DFT results

Conduction electrons in monoclinic Ca5ZnO6 in #12 was studied in r2SCAN + spin-orbit coupling, where its Seebeck coefficient at 300 K (doping 1e+18 per cm³) equals -384 μV/K, its Seebeck coefficient at 300 K (doping 1e+19 per cm³) equals -196 μV/K and its Seebeck coefficient at 300 K (doping 1e+20 per cm³) equals -60 μV/K. A hafnium dopant on a gallium site in Heusler FeCo2Ga (x_Hf = 25%) was studied in rVV10, where its density of states within about 0.4 eV of the Fermi level equals 0.602 states/eV per atom, its spin polarisation near the Fermi level equals -36.50 %, its net spin moment of the cell equals 20.45 μB and its largest spin moment on one atom equals 2.894 μB. triclinic GaPOS3 in #1 was studied in DFT-r2SCAN (remark: signs depend on the cell's orientation), where its Pockels coefficient (r62) equals 0.87 pm/V, its Pockels coefficient (r32) equals -0.68 pm/V, its Pockels coefficient (r42) equals 0.63 pm/V, its Pockels coefficient (r33) equals -0.51 pm/V, its Pockels coefficient (r61) equals 0.36 pm/V and its Pockels coefficient (r21) equals 0.26 pm/V. RbK2Sn2Cl7 in Imm2 was studied in r2SCAN+rVV10, where its field gradient Vzz (Rb) equals 2.22 ×10²¹ V/m², its field gradient's asymmetry (Rb) equals 0.67, its quadrupole coupling size (Rb) equals 7.17 MHz, its highest NQR line (Rb) equals 3.85 MHz, its field gradient Vzz (K) equals 1.74 ×10²¹ V/m² and its field gradient's asymmetry (K) equals 0.75. LaMgAgIn in F-43m was studied in DFT-r2SCAN, where its colour CIELAB (L*) equals 81, its colour CIELAB (a*) equals 3, its colour CIELAB (b*) equals 3 and its colour CIELAB (C*) equals 4. tetragonal MgCdZn2O4 in #119 (biaxially strained by +2% in the (001) plane) was studied in DFT-r2SCAN, where its energy relative to the unstrained cell equals 5.372 meV/atom and its mean in-plane stress, positive in tension equals 3.996 GPa. rhombohedral Ca3Pt7Zn2 in #166 was studied in DFT-r2SCAN, where its permittivity at 633 nm (ε1) equals -5.8 and its permittivity at 633 nm (ε2) equals 22. rhombohedral Ba2Pt6GeSb in #166 was studied in DFT-r2SCAN, where its interband ε2 (3 eV) equals 12 and its interband ε2 (5 eV) equals 5.7. Within r2SCAN+rVV10 with HSE06 band edges, the tetragonal LuVO4(110)/cubic SrSe(100) interface is found to have a valence offset (film less substrate) of -3.25 eV and a conduction offset (film less substrate) of -1.77 eV. Within DFT (LDA), monoclinic Ga2SnGeO7 in #8 is found to have a theoretical band gap of 1.98 eV. Cd2PoSe in P-4m2 was studied in r2SCAN+rVV10, where its hole mass (in the ab plane) equals 0.40 m_e and its hole mass (along c) equals 0.75 m_e. Within DFT-r2SCAN, trigonal Sc5FePo6 in #162 (remark: not the ground state) is found to have a volume of 27.7 Å³ per atom. monoclinic K3TmF6 in #14 was studied in DFT-HSE06 (remark: 4f levels left out), where its theoretical band gap equals 8.76 eV. Within DFT-r2SCAN, hcp Mn in P63/mmc (no spin) is found to have a volume of 10.4 Å³ per atom. In experiments on Mn (I-43m), the volume is 12.21 Å³/atom (298 K, diffraction). Within r2SCAN with HSE06 band edges, a carbon dopant on a silicon site in beta-Si3N4 in #176 is found to have a unpaired electrons (charge +1) of 1, a unpaired electrons (charge 0) of 0.00, a unpaired electrons (charge -1) of 1 and a unpaired electrons (charge -2) of 0.00. Within r2SCAN + spin-orbit coupling, cubic CaRh2O4 in #227 is found to have a valence spin splitting of 0.00 meV, a valence spin splitting coefficient α of 0.00 eV Å, a conduction spin splitting of 0.00 meV and a conduction spin splitting coefficient α of 0.00 eV Å. Within r2SCAN+rVV10, monoclinic Tl2Sn2S5 in #15 is found to have a hole mass (at 8° from c) of 0.50 m_e, a hole mass (along b) of 1.4 m_e and a hole mass (at 8° from the normal to the bc plane) of 4.4 m_e. Within DFT-r2SCAN, tetragonal Sc2Ru5GeB2 in #127 is found to have a wavelength (dip in reflectance) of 530 nm and a reflectance (dip in reflectance) of 38 %. rhombohedral NaHF2 in #166 was studied in DFT-PBEsol, where its elastic constant C33 equals 95.02 GPa, its elastic constant C44 equals 6.16 GPa, its Poisson's ratio (Hill average) equals 0.355, its longitudinal speed of sound in a polycrystal equals 4.746 km/s, its transverse speed of sound in a polycrystal equals 2.247 km/s and its elastic Debye temperature equals 328.0 K. orthorhombic SrCaMg2Ag4 in #25 (biaxially strained by -1.2% in the (010) plane) was studied in r2SCAN-L, where its density of states within about 0.2 eV of the Fermi level equals 0.472 states/eV per atom. orthorhombic ScZr2NiAu2Al3 in #38 was studied in DFT-r2SCAN, where its colour CIELAB (L*) equals 77, its colour CIELAB (a*) equals 1, its colour CIELAB (b*) equals 1 and its colour CIELAB (C*) equals 2. orthorhombic PtGe2 in #58 was studied in DFT-r2SCAN, where its vibrational free energy (50 K) equals 27 meV/atom, its vibrational free energy (100 K) equals 23 meV/atom, its vibrational free energy (200 K) equals 2 meV/atom, its vibrational free energy (298 K) equals -30 meV/atom, its vibrational free energy (600 K) equals -172 meV/atom and its vibrational free energy (1000 K) equals -419 meV/atom. Within r2SCANh, TiOCl in Pmmn is found to have a theoretical least direct gap of 1.67 eV. In experiments on it, the band gap is 1.8 eV. 1T-PtSe2 was studied in r2SCAN+rVV10, where its density equals 9.19 g/cm³, its energy above competing phases equals -106 meV/atom, its cohesive energy equals 4.25 eV/atom and its states at Fermi level equals 0.08 per eV per atom. When it is measured, the density is 9.53 g/cm³. Within r2SCAN+DMFT at 600 K, monoclinic CsTl2Fe3O6 in #4 (double counting: following, kelvin: 600) is found to have a magnetic ions' share of the states at the poorer edge of the gap by DMFT, taken as 0 if there is no gap or a wide band sets it of 1 %. C12H14Cl2N2O8 in P-1 was studied in rVV10 (remark: doubtful), where its hole mass (harmonic mean over directions) equals 8.868 m_e. Within r2SCAN+U, rhombohedral NaIn2UBr6 in #146 is found to have an electron mass (in the ab plane) of 2.4 m_e and an electron mass (along c) of 1.1 m_e. Within r2SCAN with HSE06's shift, Ge0.52Ta0.3Hf0.18O2.15 glass (remark: a learned potential made the glass) is found to have a theoretical Tauc gap of 5.01 eV and a refractive index at 633 nm of 1.866. monoclinic Hf2CoAs in #11 was studied in DFT-r2SCAN, where its states at the Fermi level per eV per atom of its element (Hf 5d) equals 0.57, its states at the Fermi level per eV per atom of its element (Co 3d) equals 0.58, its states at the Fermi level per eV per atom of its element (As 4s) equals 0.009 and its states at the Fermi level per eV per atom of its element (As 4p) equals 0.12. trigonal Ag2Au in #164 was studied in HSEsol, where its density of states within about 0.4 eV of the Fermi level equals 0.228 states/eV per atom. triclinic Lu3Y13O24 in #1 was studied in DFT-r2SCAN (remark: signs depend on the cell's orientation), where its second-harmonic coefficient (d33) equals 0.01 pm/V, its second-harmonic coefficient (d13) equals 0.01 pm/V, its second-harmonic coefficient (d16) equals 0.00 pm/V and its second-harmonic coefficient (d32) equals 0.00 pm/V. the double perovskite Cs2NaYCl6(100) surface (terminated by half a plane of Cs2Cl2 over NaYCl4, from the bulk band edges) was studied in r2SCAN+rVV10, where its surface electron affinity equals 0.87 eV.